A substitutional chlorine impurity at the oxygen site in monoclinic O15Pd5Sr6 (space group C2, monoclinic) (Wyck. 4c, x/a = 0.14, y/b = 0.85, z/c = 0.85) was studied in r2SCAN with HSE06 band edges (remark: further charges may be stable), where its transition level above valence band (+1/0) equals 1.45 eV and its transition level below conduction band (+1/0) equals 1.10 eV.

Within PBEsol, tetragonal GaNi6Ti (space group P4/mmm, tetragonal) is found to have a bulk modulus of 213 GPa.

Within r2SCAN+D3(BJ), a substitutional vanadium impurity at the tungsten site (site 1 of 2) in rhombohedral Ca3O6W (space group R-3, rhombohedral) (1 in every 4 substituted) is found to have a net spin moment of the cell of 1 μB and a largest spin moment on one atom of 0.151 μB.

Within DD-RSH-CAM, neutral vanadium on the lithium site in tetragonal LiN2V (space group I-42d, tetragonal) (40-atom supercell) (remark: doubtful: the moment doesn't fit the electron count, so bands are partly filled on this k-mesh) is found to have a theoretical widest gap near the Fermi level of 1.011 eV, a theoretical gap between filled and empty levels of 0.000 eV, a net spin moment of the cell of 3.75 μB and a largest spin moment on one atom of 1.951 μB.

Within MACE-MPA-0 (machine-learned potential), LaCoBi2 (space group P4/nmm) is found to have a formation energy of -0.44 eV per atom.

monoclinic LiO6RuTb2 (space group P21/c, monoclinic) was studied in r2SCAN+rVV10, where its volume equals 11.2 Å³ per atom.

Within r2SCAN, 211 MAX phase AlCHf2 is found to have a nearest neighbours (Hf–C) of 2.26 Å and a nearest neighbours (Hf–Al) of 3.00 Å.

Within r2SCAN, rhombohedral Co15Ga2Sm2 (space group R-3m, rhombohedral) is found to have an electrons per atom (filled shells, Sm 5d) of 2.5, a band centre from the Fermi level (filled shells, Sm 5d) of -2.70 eV, an electrons per atom (filled shells, Co 3d) of 7.8, a band centre from the Fermi level (filled shells, Co 3d) of -2.64 eV, an electrons per atom (filled shells, Ga 4s) of 1.3 and a band centre from the Fermi level (filled shells, Ga 4s) of -7.50 eV.

cubic CSe2 (space group Pa-3, cubic) was studied in HSE06 (remark: doubtful: it includes the strain energy of another functional's geometry), where its formation energy equals 1.78 eV per atom.

Within LDA, rhombohedral Ir2Pt2Zn (space group R-3m, rhombohedral) is found to have a formation energy of -0.18 eV per atom.

Within PET-OMat-S (machine-learned potential), cubic InMo4Ti (space group F-43m, cubic) is found to have a formation energy of 0.16 eV per atom.

Within r2SCAN, the (210) surface of Mg2GaSbN4 (space group Pc) (remark: may be polar) is found to have a surface energy of 1.85 J/m².

Within PBEsol, a substitutional niobium impurity at the magnesium site (4-fold site) in orthorhombic Mg2O4Si (space group Cmc21, orthorhombic) (1 in every 12 substituted) is found to have a net spin moment of the cell of 1.062 μB and a largest spin moment on one atom of 0.602 μB.

monoclinic Cs2Ga2S3Te (space group Cm, monoclinic) was studied in r2SCAN+rVV10, where its distance to the next valence band equals 0.00 eV.

Within r2SCAN, orthorhombic AsP4Y5 (space group Immm, orthorhombic) is found to have a plasma frequency of 1.69 eV, a rms Fermi velocity of 5.85 ×10⁵ m/s, a resistivity times mean free path of 103 ×10⁻¹⁶ Ω m², a lowest plasma frequency of 1.66 eV, a highest plasma frequency of 1.71 eV and a resistivity times mean free path along best axis of 101 ×10⁻¹⁶ Ω m².

monoclinic O3Sb2 (space group P21/m, monoclinic) (NSP calculation) was studied in r2SCAN+rVV10, where its volume equals 20.2 Å³ per atom. In experiments on O3Sb2 (Fd-3m), the volume is 17.34 Å³/atom (diffraction).

triclinic Co3La4MnO12 (space group P-1, triclinic) (absolute temperature 600 K) was studied in r2SCAN+U, where its cubic forces at classical thermal displacements percent of harmonic equals 21, its four phonon percent of heat carrying phonons scattering equals 10 and its tunnelling percent of conductivity equals 33.

monoclinic Br8CeFe2 (space group C2/m, monoclinic) was studied in r2SCAN+U+rVV10 shifted to the HSE06 gap, where its refractive index at long wavelengths equals 2.48, its electronic permittivity equals 6.15, its refractive index at 589 nm equals 1.98, its birefringence at long wavelengths equals 0.870, its birefringence at 589 nm equals 0.207 and its onset of direct absorption at 1 per μm equals 0.54 eV.

yttrium orthosilicate (20-1) (C2/c)/BaAu2O4(112) (I41/a) was studied in r2SCAN+rVV10 with HSE06 band edges, where its valence offset (film less substrate) equals -0.84 eV and its conduction offset (film less substrate) equals 2.72 eV.

LiLa(CN2)2 (space group P21/m) was studied in r2SCAN, where its shear modulus equals 27.9 GPa, its Young's modulus equals 75.3 GPa, its Poisson ratio equals 0.35, its density equals 3.67 g/cm³, its hydrostatic bulk modulus equals 81.4 GPa and its universal anisotropy index equals 0.98.

a-Ge25Sb5Te53S17 was studied in r2SCAN+rVV10 (remark: a learned potential made the glass), where its harmonic heat capacity (500 K) equals 0.252 J/(g K) and its harmonic heat capacity (600 K) equals 0.253 J/(g K).

monoclinic Au2Pd4Ti (space group C2/m, monoclinic) was studied in r2SCAN (remark: metallic, and in good metals electrons carry most of the heat), where its bulk over shear modulus equals 3.54, its longitudinal sound speed equals 4.30 km/s, its transverse sound speed equals 1.95 km/s, its mean sound speed equals 2.19 km/s, its Debye temperature equals 261 K and its minimum lattice thermal conductivity equals 0.73 W/(m K).

orthorhombic O10P2SrV2 (space group Fdd2, orthorhombic) (absolute temperature 300 K) was studied in r2SCAN+U, where its frequency below which heat is carried in 100 nm grains (50%) equals 81 cm-1 and its frequency below which heat is carried in 100 nm grains (90%) equals 301 cm-1.

Within r2SCAN, YbZnIn (space group P63/mmc) (remark: metallic, and in good metals electrons carry most of the heat) is found to have a bulk over shear modulus of 1.42, a longitudinal sound speed of 3.48 km/s, a transverse sound speed of 2.10 km/s, a mean sound speed of 2.32 km/s, a Debye temperature of 244 K and a minimum lattice thermal conductivity of 0.53 W/(m K).

Within r2SCAN, Ti5TaC6 (space group C2/m) is found to have a states at Fermi level with spin-orbit coupling of 0.18 per eV per atom and a cohesive energy with spin-orbit coupling of 7.35 eV/atom.

orthorhombic Fe11Si (space group Cmmm, orthorhombic) was studied in r2SCAN, where its longest distance from Fe to its first shell of neighbours equals 2.485 Å.

Electrons in Ba3Sc2WO9 (space group P-3m1) was studied in r2SCAN + spin-orbit coupling, where its Seebeck coefficient at 300 K (doping 1e+18 per cm³) equals -576 μV/K, its Seebeck coefficient at 300 K (doping 1e+19 per cm³) equals -385 μV/K, its Seebeck coefficient at 300 K (doping 1e+20 per cm³) equals -235 μV/K and its Seebeck coefficient at 300 K (doping 1e+21 per cm³) equals -113 μV/K.

hexagonal AgInSc (space group P-6m2, hexagonal) was studied in r2SCAN, where its mean Bader charge (Sc) equals 1.44 e, its mean Bader charge (Ag) equals -0.85 e and its mean Bader charge (In) equals -0.59 e.

trigonal Ba3Ge6N2O12 (space group P-3, trigonal) was studied in r2SCAN, where its quadrupole coupling size (N) equals 2.82 MHz and its highest NQR line (N) equals 2.12 MHz.

rhombohedral Pb3STe3Zn (space group R3m, rhombohedral) was studied in r2SCAN (remark: doubtful: the cell's symmetry or starting geometry may have kept it from a lower structure), where its theoretical smallest direct gap equals 0.836 eV.

tetragonal AgIn3Te4 (space group P-4m2, tetragonal) was studied in r2SCAN+rVV10 (remark: has imaginary modes; without LO-TO splitting), where its highest zone-center phonon frequency equals 188 cm⁻¹.

Within r2SCAN+U, LaCeBr6 (space group P-6) is found to have a volume of 31.6 Å³ per atom.